Calculated properties

PBEsol+DMFT gives Co3NiRu4 (No. 229) (cell parameters taken from Co3NiMn4) a Sommerfeld parameter γ of 95.76 mJ/(mol K²).
Measurements on RuB2 (Pmmn) find a Sommerfeld coefficient of 1.65 mJ/(mol K²) (from 0.085 to 3 K, from the heat capacity, on a polycrystal). PBEsol+DMFT gives orthorhombic ruthenium diboride (RuB2) (under biaxial strain of -1% in the (100) plane) a Sommerfeld parameter γ of 1.596 mJ/(mol K²).